We ran r2SCAN meta-GGA on a B6 Li1 Si1(021) slab [Cmce] (remark: may be polar) and found that its E_surf is 2.52 J m-2.
When Ba1 C2 Cs3 F3 O6 Pb2 Po1 [P3m1] is calculated with PBE0, the ΔHf is -2.01 eV/atom.
We ran r²SCAN+U on the lanthanum magnesium manganese oxide La2MgMnO6 [P2_1/c] (temperature: 300, grain: 50) (remark: without scattering by spins) and found that its lattice thermal conductivity along the most conductive direction at 300 K (BTE, r2SCAN+U) is 4.35 W/m·K, its orientation-averaged κph at 300 K with all elements monoisotopic (Boltzmann transport, r2SCAN with a Hubbard U correction) is 3.83 W/m·K, its lattice thermal conductivity along the a axis at 300 K from the Boltzmann transport equation with r2SCAN+U is 4.33 W/m·K, its lattice contribution to the thermal conductivity along b at 300 K (Peierls–Boltzmann equation, r2SCAN with a Hubbard U correction) is 4.17 W/m·K and its κph ∥ c (300 K, BTE, r2SCAN with Hubbard U) is 2.94 W/m·K.
When the lanthanum silver sulfide La2AgS4 [P2_1/c] is calculated with r2SCAN meta-GGA, the elastic constant C46 is -7.1 GPa.
When the nickel fluoride NiF3 [C2/m] is calculated with r²SCAN+U+rVV10, the exfoliation energy per unit area is 15.0 meV Å⁻², the E_exf per atom is 40 meV/atom, the ionisation energy I of the free-standing layer is 9.78 eV, the electron affinity of an isolated layer is 8.43 eV and the layer thickness between outermost atomic planes is 2.02 Å.
When MgZrPd2 [P63/mmc] is calculated with r2SCAN meta-GGA, the cell volume per atom is 17.9 A^3/atom.
We ran r²SCAN+U on CsCrV2O7 [P2/c] and found that its total magnetic moment per atom is 0.27 Bohr magnetons per atom.
When I4/mmm Cs2HgO2(001) on P63/mmc MoSe2(0001) is calculated with r²SCAN+rVV10, the interfacial work of separation is 0.239 J m-2, the shortest nearest-neighbor distance across the interface is 3.67 Å and the dipole-induced potential shift at the interface is -1.57 eV.
When the lithium aluminum oxide LiAlO2 [I-42d] is calculated with r²SCAN+rVV10, the ΔHf is -2.97 eV/atom. Experiment gives LiAlO2 (P41212) a formation enthalpy of -1190 kJ/mol, or -3.08 eV/atom (298 K, Kubaschewski's thermochemical tables).
We ran PET-OMat-S (machine-learned potential) on LiCd2GaS4 [I-42m] and found that its ΔHf is -0.84 eV/atom.
When B3 Li2 N1 O4 [Pm] is calculated with AFQMC on cohesion (against r²SCAN), the auxiliary-field quantum Monte Carlo correction to the cohesive energy is -0.02 eV/atom.
We ran mBEEF on the cadmium tin selenide Cd3SnSe4 [I-42m] (+2% uniaxial strain along [100]) and found that its theoretical band gap is 1.36 eV.
We ran r²SCAN+rVV10 on the manganese zirconium selenide MnZrSe3 [P2_1/m] and found that its maximum phonon frequency is 260 cm^-1, its average phonon frequency is 143 cm^-1, its Debye temperature ΘD based on the mean phonon frequency ⟨ω⟩ is 274 K, its widest phononic band gap is 0 cm^-1, its zero-point energy correction is 26.5 meV/atom and its specific isochoric heat capacity cv at T = 298 K is 0.311 J/g·K.
When Ir5Al6 intermetallic [Immm] is calculated with r2SCAN meta-GGA, the optical absorption per unit volume of a small spherical particle in water between 400 and 700 nm is 17 μm²/μm³ and the optical absorption per unit volume of a small spherical particle in water between 700 and 1350 nm is 7.0 μm²/μm³.
We ran r2SCAN meta-GGA on FeNiPt2 [P4/mmm] and found that its avg. Im ε_inter for λ from 800 to 2500 nm is 31.
We ran r2SCAN meta-GGA on Ir1 Sb1 Te1 [P2_13] and found that its ΔHf is -0.48 eV/atom.
When Pd4CuZn5 intermetallic [P4/mmm] is calculated with r2SCAN meta-GGA, the real relative permittivity (n² − k²) at 633 nm is -10 and the imaginary part of the dielectric function at 633 nm is 8.6.
We ran r2SCAN meta-GGA on the copper tantalum sulfide CuTaS3 [Pnma] (at 600 K) and found that its a-axis lattice thermal conductivity is 1.8 W/m·K, its lattice thermal conductivity along the b axis is 7.0 W/m·K and its lattice thermal conductivity along the c axis is 1.9 W/m·K.
We ran HSE06 hybrid DFT on a complex of Zn replacing Ga and a missing Ga atom in zinc-blende GaAs (remark: Zn_Ga–v_Ga can rearrange into a lower defect; shallow levels aren't counted) and found that its lower limit of the stable charge-state range is -4 e.
When the copper indium fluoride CuIn2F8 [C2/m] is calculated with r2SCAN meta-GGA, the elastic constant C46 is -1.2 GPa.
We ran r²SCAN with HSE06 band edges on a Mo-on-Er antisite defect in Cl1 Er1 Mo1 O4 [C2/m] and found that its zero-phonon transition energy for electron capture by the q = +1 defect is 1.97 eV, its lattice relaxation energy for electron capture by the +1 charge state is 0.60 eV, its mean phonon energy of the q → q − 1 electron-capture transition with q = +1 is 81 meV, its Huang–Rhys factor S (lower bound, electron capture, q = +1) is 7.4, its classical electron capture barrier for charge state +1 is 0.79 eV and its emission peak energy for radiative electron capture in charge state +1 is 1.37 eV.
When Ca5Au2Ga [I4/mcm] is calculated with r2SCAN meta-GGA, the density of states at the Fermi energy including spin-orbit interaction is 0.55 per eV per atom.
When MnAu5 intermetallic [P-62m] is calculated with MS2, the total magnetic moment per atom is 0.74 Bohr magnetons per atom.
We ran r2SCAN meta-GGA on ZrTiNi2 [Amm2] and found that its magnitude of CQ(Ti) is 4.14 MHz and its frequency of the uppermost Ti NQR line is 0.823 MHz.
When As1 Li2 Na1 O4 [Pmn2_1] is calculated with r2SCAN meta-GGA (remark: without LO-TO splitting), the highest Γ-point phonon frequency is 855 cm^-1.
When positive charge carriers (holes) in strontium iridium phosphide SrIr2P2 [P3_221] is calculated with HSE06 with spin–orbit coupling, the Seebeck coefficient (1e+18 cm⁻³ doping, 600 K) is 49 μV K⁻¹, the Seebeck coefficient (1e+19 cm⁻³ doping, 600 K) is 428 μV K⁻¹, the Seebeck coefficient (1e+20 cm⁻³ doping, 600 K) is 299 μV K⁻¹ and the Seebeck coefficient (1e+21 cm⁻³ doping, 600 K) is 119 μV K⁻¹.
When a Zr-on-Ba antisite defect in barium zirconium oxide BaZrO3 [R-3c] is calculated with r²SCAN with HSE06 band edges (remark: further charges may be stable), the transition level ε(1+/2+) measured from the VBM is 3.71 eV and the transition level ε(1+/2+) measured down from the CBM is 0.99 eV.
When Cs1 F5 Si1 [Imm2] is calculated with r2SCAN meta-GGA, the distance to the convex hull is 51 meV/atom, the cohesive energy Ec is 4.75 eV/atom and the ρ is 2.75 g cm⁻³.
We ran r²SCAN+U+rVV10 on the silver manganese chloride Ag6MnCl12 [R-3] and found that its total magnetic moment per atom is 0.06 Bohr magnetons per atom.
When Ge1 O4 Sn1 [Cmmm] (+1.2% biaxial strain in the (100) plane) is calculated with r2SCAN meta-GGA, the CBM effective mass is 0.21 m₀.
We ran DSH on NaLuS2 [R-3m] and found that its theoretical band gap is 4.03 eV.
We ran HSE06 hybrid DFT on Ba1 Cu1 Fe1 O5 Y1 [P4mm] (remark: not the ground state) and found that its cell volume per atom is 12.9 A^3/atom.